Calculated properties

| crystal | symmetry | case | functional | remark | result | experiment |
|---|---|---|---|---|---|---|
| Al3 La1 Pt1 | No. 62 | - | r²SCAN | - | unscreened plasma energy of the conduction electrons 3.31 eV; smallest eigenvalue of the unscreened plasma frequency tensor 2.29 eV; lowest plasmon frequency 14.49 eV; solar-weighted absorptance of an optically thick sample 45 %; light transmittance τ_v of a 10 nm layer 23 %; hyperbolic bandwidth 0.00 eV | - |
| ordered Ba0.25Sr0.25Ca0.5S | No. 74 | (1 1 0) slab, outermost layer BaSrCa2S4, subsurface BaSrCa2S4 | r²SCAN+rVV10 | - | surface energy σ 0.5 J/m2 | - |
| N1 Nb1 O3 Zr1 | No. 29 | - | HSE06 | - | high-frequency dielectric constant ε_∞ 6.47; lowest zone-centre optical mode frequency 89 cm⁻¹; frequency of the highest optical mode at the Γ point (LO–TO splitting included) 853 cm⁻¹ | - |
| Fe1 Hf1 S3 Tl1 | No. 63 | - | r²SCAN | - | average Bader volume of Tl 28.3 Å^3; average Bader volume of Fe 12.1 Å^3; average Bader volume of Hf 12.5 Å^3; average Bader volume of S 25.5 Å^3 | - |
| RbNpSnTe3 | P21/m | - | r²SCAN+rVV10 | - | formation energy per atom -1.0 eV per atom | - |
| Cr1 Cu2 S4 | No. 111 | at T = 600 K | r²SCAN+rVV10 | - | median mean free path of heat-carrying phonons 21 nm; median group velocity of heat-carrying phonons 2.9 km/s; median relaxation time τ of the heat carriers 7.1 ps | - |
| vacancy-ordered double perovskite cesium chlorostannate | - | - | HSE06 | - | calculated direct gap E_g^dir 3.94 eV | optical gap 4.89 eV (powder, diffuse reflectance) |
| Ca1 I3 Tl1 | No. 63 | - | r²SCAN+rVV10 | - | E above hull 0.0 meV/atom; cohesive energy 3.19 eV per atom; volumetric mass density 5.33 g/cm³; formation enthalpy with spin-orbit coupling -1.358 eV per atom | - |
| Co3 Li3 O16 P4 | No. 1 | - | r²SCAN+U shifted to the HSE06 gap | - | calculated absorption edge offset above E_g 0.15 eV; photon energy at which the direct absorption coefficient reaches 10 μm⁻¹ 2.85 eV; direct absorption coefficient at 589 nm 0.00 per μm; limiting efficiency of a 0.5-micrometre-thick solar cell based on the direct absorption spectrum 10.5 % | - |
| wurtzite gallium mononitride | - | complex formed by manganese incorporated on the gallium sublattice and oxygen incorporated on the nitrogen sublattice | HSE06 | - | association energy for Mn_Ga^+ + O_N^+ -> (Mn_Ga–O_N)^2+ (positive = bound) -0.22 eV; association energy for Mn_Ga^0 + O_N^+ -> (Mn_Ga–O_N)^+ (positive = bound) 0.37 eV; association energy for Mn_Ga^- + O_N^+ -> (Mn_Ga–O_N)^0 (positive = bound) 0.91 eV | - |
| Be1 O4 Y2 | No. 62 | - | r²SCAN | - | incompressibility 118 GPa | - |
| non-crystalline Si0.62Ba0.15Al0.14Ca0.09O1.34N0.24 | - | - | r²SCAN+rVV10 | a learned potential made the glass | gravimetric density 3.186 g/cm³; Young's modulus of elasticity 70.564 GPa; mean cation coordination number 4.709; mean nearest-neighbour bond distance 2.041 Å; formation energy -2.806 eV per atom | - |
| tetragonal YSi2(001)/InGaP2(001) [zincblende (100)] | - | - | r²SCAN+rVV10 | this method failed a lab check: work of separation | work of separation W_sep 1.40 J/m2 | - |
| chalcopyrite silver gallium disulfide | - | - | HSE06 | - | formation energy per atom -0.6 eV per atom | formation enthalpy -302.8 kJ/mol (298 K, EMF) |
| As1 La1 O1 | No. 11 | - | r²SCAN | - | main component V_zz of the EFG tensor at La 7.11 ×10²¹ V/m²; η_Q(La) 0.46; magnitude of the La quadrupole coupling constant 35.4 MHz; highest-frequency La NQR line 7.43 MHz; main component V_zz of the EFG tensor at As 25.2 ×10²¹ V/m²; η_Q(As) 0.98 | - |
| Hf1 Zn3 | No. 166 | - | r²SCAN | - | unscreened plasma energy of the conduction electrons 3.92 eV; smallest eigenvalue of the unscreened plasma frequency tensor 3.85 eV; lowest plasmon frequency 14.38 eV; plasmonic quality factor −ε_1/ε_2 at 633 nm 0.15; solar-weighted absorptance of an optically thick sample 40 %; light transmittance τ_v of a 10 nm layer 28 % | - |
| Ag1 As1 O4 Sr1 | No. 63 | at the lattice parameters of CaAgAsO4 | PBEsol | without LO-TO splitting | highest optical phonon frequency at Γ 850 cm⁻¹ | - |
| Mg1 N1 Ni3 | No. 221 | - | r²SCAN | - | DOS at E_F 0.58 per eV per atom | - |
| As2 Cu2 Se5 | No. 12 | - | r²SCAN+rVV10 | - | spectral position of the reflectivity minimum 490 nm; R_min at the reflectivity dip 27 % | - |
| Ba1 Bi1 O5 V1 | No. 2 | - | r²SCAN | - | ε_s 15 | - |
| wurtzite ZnO | P63mc | Cu on Zn's site next to Na on Zn's site | r²SCAN | - | (0/-) level relative to the valence band maximum 0.42 eV | - |
| PbFCl-type barium hydride bromide | - | - | r²SCAN+rVV10 | - | volumetric mass density 4.85 g/cm³; energy above the lowest-energy combination of other phases -50 meV/atom; cohesive energy 3.71 eV per atom | density 4.73 g/cm³ (PbClF type, 298 K) |
| C6H2N3Cl3 | No. 4 | - | r²SCAN+rVV10 | - | formation energy per atom 0.1 eV per atom | - |
| Nb2VAuN | P4/mmm | - | r²SCAN | - | Drude plasma energy ħΩ_p 3.45 eV; √⟨v_F²⟩ 2.79 ×10⁵ m/s; resistivity–mean free path product (ρλ) 12.8 ×10⁻¹⁶ Ω m²; plasma frequency along the direction where it is lowest 2.47 eV; maximum plasma frequency 3.85 eV; resistivity scaling figure of merit ρλ for the best axis 10.3 ×10⁻¹⁶ Ω m² | - |